| compound | symmetry | case | theory | result | experiment |
|---|---|---|---|---|---|
| WRh$_{5}$Zn$_{4}$ | P4/mmm | - | r2SCAN | theoretical SOC-corrected band gap 0.00 eV | - |
| IrAu$_{3}$Zn$_{4}$ | P4/mmm | - | r2SCAN | theoretical SOC-corrected band gap 0.00 eV | - |
| Y3IrAl3SnGe | P-6 | - | r2SCAN | theoretical SOC-corrected band gap 0.00 eV | - |
| TaHSe | P-3m1 | - | HSE06 | theoretical SOC-corrected band gap 0.00 eV | - |
| Mg2Ir12Si7 | P-6 | - | r2SCAN | theoretical SOC-corrected band gap 0.00 eV | - |
| PbTaS2 | P63/mmc | - | r2SCAN | theoretical SOC-corrected band gap 0.00 eV | band gap = 0 eV (a metal, no gap) |
| CePt$_{4}$P$_{2}$ | Pnma | - | r2SCAN | theoretical SOC-corrected band gap 0.00 eV | - |
| Ir$_{2}$CuZn$_{8}$ | Immm | - | r2SCAN | theoretical SOC-corrected band gap 0.00 eV | - |
| K2Cu2OsO6 | R-3m | - | r2SCAN | theoretical SOC-corrected band gap 0.00 eV | - |
| Pu$_{2}$TcPt$_{3}$Si$_{4}$ | P$\bar{4}$m2 | - | r2SCAN | theoretical SOC-corrected band gap 0.00 eV | - |
| Nb$_{14}$WGe | Cmmm | - | r2SCAN | theoretical SOC-corrected band gap 0.00 eV | - |
| Y$_{8}$Ge$_{5}$Te | I$\bar{4}$ | - | r2SCAN | theoretical SOC-corrected band gap 0.00 eV | - |
| CdGe$_{0.25}$Si$_{0.75}$P$_{2}$ | I$\bar{4}$2d | substitutionally disordered alloy | HSE06 | theoretical SOC-corrected band gap 2.00 eV | - |
| HfTi2Ni2Pd2As4 | Pm | - | HSE06 | theoretical SOC-corrected band gap 0.00 eV | - |
| Hf$_{6}$FeSn$_{2}$ | P$\bar{6}$2m | - | r2SCAN | theoretical SOC-corrected band gap 0.00 eV | - |
| Rb$_{3}$K$_{4}$AgCl$_{8}$ | C2/m | - | HSE06 | theoretical SOC-corrected band gap 4.77 eV | - |
| V$_{12}$PdSn$_{3}$ | Pmmm | - | r2SCAN | theoretical SOC-corrected band gap 0.00 eV | - |
| La$_{5}$TaN$_{6}$ | C2/m | - | r2SCAN | theoretical SOC-corrected band gap 0.00 eV | - |
| SrIn$_{0.25}$Y$_{1.75}$O$_{4}$ | Pnma | substitutionally disordered alloy | HSE06 | theoretical SOC-corrected band gap 5.25 eV | - |
| CaIr$_{2}$Zn$_{9}$ | I4$_{1}$/amd | - | r2SCAN | theoretical SOC-corrected band gap 0.00 eV | - |
| Pd5SnBi | P4/mmm | - | r2SCAN | theoretical SOC-corrected band gap 0.00 eV | - |
| Ca$_{2}$ScHfO$_{6}$ | P2$_{1}$/c | - | r2SCAN | theoretical SOC-corrected band gap 0.00 eV | - |
| Ba2Sn0.5Zr0.5O4 | I4/mmm | random alloy | HSE06 | theoretical SOC-corrected band gap 4.99 eV; theoretical direct gap E$_{g}$^dir 5.23 eV; theoretical band-gap bowing -0.79 eV | - |
| Cu$_{2}$ZnSi$_{0.875}$Sn$_{0.125}$S$_{4}$ | Pmn2$_{1}$ | substitutionally disordered alloy | HSE06 | theoretical SOC-corrected band gap 2.29 eV; theoretical band-gap bowing 1.81 eV | - |
| Zr$_{2}$Si$_{2}$TeSe | P4mm | - | HSE06 | theoretical SOC-corrected band gap 0.00 eV | - |
| Y4PtSeS2 | P2/m | - | HSE06 | theoretical SOC-corrected band gap 0.00 eV | - |
| La$_{3}$AlSn$_{3}$ | C2/m | - | r2SCAN | theoretical SOC-corrected band gap 0.00 eV | - |
| B2 ScAu | - | - | r2SCAN | theoretical SOC-corrected band gap 0.00 eV | band gap = 0 eV (CsCl type, a metal, no gap) |
| BaCu$_{4}$SbP$_{2}$ | P4/mmm | - | r2SCAN | theoretical SOC-corrected band gap 0.00 eV | - |
| Pb$_{4}$MgTiNb$_{2}$O$_{12}$ | Pmm2 | - | HSE06 | theoretical SOC-corrected band gap 3.58 eV | - |
| Rh2AuBi2 | P4/mbm | - | r2SCAN | theoretical SOC-corrected band gap 0.00 eV | - |